(100) Fe2 Ge1 Mn1 Os1 Ta1 surface [#36]
functional: r²SCAN+rVV10
E_vac − E_F: 4.2 eV

Ba3 Hf2 Se7 [#65]
functional: r²SCAN+rVV10
average electron effective mass: 0.26 m0

K2 P2 S6 [#71]
functional: HSE06 hybrid DFT
computed band gap: 2.6 eV

HfV2 [I4/mmm]
functional: r2SCAN meta-GGA
net spin moment: 0.0 Bohr magnetons per atom

amorphous In–Ge–As–Se (16 at.% In, 19 at.% Ge, 5 at.% As and 60 at.% Se)
functional: r²SCAN+rVV10
remark: a learned potential made the glass; this method failed its lab check; its conductivities tend to be low
harmonic (Allen-Feldman) thermal conductivity at 600 K: 0.179 W/m-K

Bi1 Co1 O6 Os1 [#149]
functional: HSE06 hybrid DFT
computed band gap: 0.0 eV

cubic LiZnN(110) covered by orthorhombic GeAsSe(001)
functional: r²SCAN+rVV10
work of separation: 0.392 J m⁻²
shortest interfacial contact distance: 2.61 Å
interface dipole (ID): 0.220 eV

rock-salt NaBr [Fm-3m]
functional: r²SCAN+rVV10
energy above the ground-state hull: 0.0 meV atom⁻¹
energy of cohesion: 3.11 eV per atom
crystallographic density D_x: 3.33 g/cm³
experiment: cohesive energy = 581 kJ/mol (heats of formation), density = 3.2 g/cm³ (single crystal, 293 K)

TiCo3B2 [P6/mmm]
functional: r2SCAN meta-GGA
logarithmic volume derivative of the magnetic moment: 2.70
modulus of hydrostatic compression: 260 GPa

ilmenite-type CuVO3 [#148]
functional: r²SCAN+rVV10
net spin moment: 0.0 Bohr magnetons per atom

La2RhAu2 [C2/m]
functional: r2SCAN meta-GGA
second-order elastic constant C46: -7.7 GPa

Ge1 Pd2 Zr1 [#63]
functional: r2SCAN meta-GGA
shortest Pd–Ge bond length: 2.52 Å
shortest Zr–Ge bond length: 2.81 Å

Bi2 Cu1 K1 S4 [#36], Mg_{Cu}
functional: r²SCAN with HSE06 band edges
donor level (+1/0) above E_v: 1.50 eV
donor level (+1/0) below E_c: 0.00 eV

As2 Ti1 Zr2 [#127]
functional: r2SCAN meta-GGA
shear modulus of elasticity: 73.8 GPa
elastic modulus (E): 187 GPa
Poisson's ratio: 0.27
crystallographic density D_x: 6.88 g/cm³
modulus of hydrostatic compression: 134 GPa
universal elastic anisotropy (A_U): 0.19

cubic BaO(100) covered by cubic Mo(100), coincidence cell 2
functional: r²SCAN+rVV10
shortest interfacial contact distance: 2.10 Å
interface dipole (ID): 3.07 eV

O3 Pd1 Se1 [#11], O 1s core level
functional: HSE06 hybrid DFT
binding energy relative to the valence band maximum: 528.70 eV

Br6 Li1 Os1 Tl1 [#163]
functional: r²SCAN+rVV10 shifted to the HSE06 gap
computed absorption threshold measured from the band-gap energy: 0.03 eV
E_onset (direct absorption, α = 10/μm): 1.52 eV
coefficient of direct absorption for 589 nm light: 3.7 per μm
ideal solar cell efficiency for a 0.5 μm thick absorber with direct absorption only: 26.3 %

As1 P3 Se2 Y6 [#12]
functional: r2SCAN meta-GGA
shear modulus of elasticity: 59.5 GPa
elastic modulus (E): 145 GPa
Poisson's ratio: 0.22
crystallographic density D_x: 5.05 g/cm³
modulus of hydrostatic compression: 87.0 GPa
universal elastic anisotropy (A_U): 0.55

SrPdBi [P-6m2]
functional: r²SCAN+rVV10
resistivity–mean free path product along the worst axis: 20.0 ×10⁻¹⁶ Ω m²

Ni2 Rh1 S4 [#2]
functional: r2SCAN meta-GGA
3d-projected electron count per Ni site in the occupied bands: 8.6
mean energy of the filled nickel 3d states measured from the Fermi level: -2.47 eV
4d-projected electron count per Rh site in the occupied bands: 7.9
mean energy of the filled rhodium 4d states measured from the Fermi level: -3.22 eV
3p-projected electron count per S site in the occupied bands: 4.5
mean energy of the filled sulfur 3p states measured from the Fermi level: -4.46 eV

Ga2 Sc1 Y2 [#12]
functional: r2SCAN meta-GGA
magnetisation μ_0M: 0.10 T
spin polarization at E_F: 1 %

MgGaON [Pca21], neutral Ga vacancy
functional: r2SCAN meta-GGA
change in net spin moment caused by a single vacancy: 1 Bohr magnetons

K2ScH5 [P4/mmm], on the lattice of K2AlH5
functional: r2SCAN meta-GGA
lowest ω_opt(Γ) (< 0 if imaginary): -360.9 cm^-1
average ε_∞: 2.987
long-wavelength refractive index n_∞ averaged over polarisation directions: 1.728
refractive index difference n_e − n_o: 0.125

Ca3 Pd2 Zn7 [#166]
functional: r2SCAN meta-GGA
Im ε_inter at ħω = 3 eV: 5.4
Im ε_inter at ħω = 5 eV: 4.7

Al1 Sc1 Zr1 [#107]
functional: r2SCAN meta-GGA
E_f: -0.3 eV per atom

S7 Te1 V1 W3 [#156], Va_{W}^× (site 3 of 3), 36-atom cell
functional: HSE06+D3(BJ)
density of states N(E) averaged over approximately E_F ± 0.4 eV: 0.095 states/eV per atom
spin polarisation in the vicinity of the Fermi level: -19.77 %
net magnetic moment of the simulation cell (spin only): 3.014 Bohr magnetons
highest spin moment of any atom: 1.035 Bohr magnetons

Nb [#229]
functional: r2SCAN meta-GGA
mean atomic volume: 18 Å^3/atom
experiment: volume = 18.56 Å³/atom (diffraction)

NbF4 [I4/mmm], sheet, 3 layers
functional: optPBE-vdW
cleaving energy: 0.5 J m⁻²

(10-11) As1 Mn2 Te1 surface [#187]
functional: r2SCAN meta-GGA
surface energy σ: 0.5 J m⁻²

CaSc2O4 [Pnma], at 600 K
functional: r2SCAN meta-GGA
median free path of the heat carriers: 8.5 nm
median speed of heat-carrying phonons: 4.2 km s⁻¹
median lifetime of the phonons responsible for heat conduction: 1.8 ps

CdBiSeS [R3m]
functional: DFT-LDA
remark: doubtful
mean magnitude of the group velocity on the Fermi surface: 6.079 10⁵ m/s

RuCu2Al6 [P-3m1], (0001) surface, 10.2 Å film
functional: HSE06 hybrid DFT
density of states N(E) averaged over approximately E_F ± 0.2 eV: 0.376 states/eV per atom